Computed values

According to r²SCAN+rVV10, C13H14N6O2 [P-1] has a volume of 9.1 Å³/atom.
According to DFT-PBEsol, Hf2LaO14Y3Zr2 [C2/m] has a volume of 13.1 Å³/atom.
At the DFT-r2SCAN level, AuCaSr3 [Cm] shows a volume of 42.7 Å³/atom.
At the r²SCAN+rVV10 level, AsGa shows a volume of 22.5 Å³/atom. When it is measured, the volume is 22.59 Å³/atom (diffraction).
At the DFT-r2SCAN level, MgO3S [R-3] shows a volume of 11.8 Å³/atom.
According to r²SCAN+rVV10, Rb2HgBr [Cmcm] has a volume of 41.9 Å³/atom.
At the DFT-r2SCAN level, Ag2Ca4Zn [R-3m] shows a volume of 28.1 Å³/atom.
According to DFT-r2SCAN, Au2CaSrZn2 [P-3m1] has a volume of 23.4 Å³/atom.
At the vdW-DF3-opt2 level, Pb2Sn2S3Te [Amm2] shows a volume of 26.7 Å³/atom.
According to DFT (LDA), vacancy-ordered double perovskite Cs2TeBr6 [Fm-3m] has a volume of 32.8 Å³/atom. Measurements on it find a volume of 35.71 Å³/atom (diffraction).
At the DFT-r2SCAN level, AlGaN2 [R-3m] (under 9 GPa) shows a volume of 8.5 Å³/atom.
At the r²SCAN+rVV10 level, Hg3I2Te2 [I213] shows a volume of 35.8 Å³/atom. As measured, Hg3I2Te2 (C2/c) has a volume of 34.77 Å³/atom (diffraction).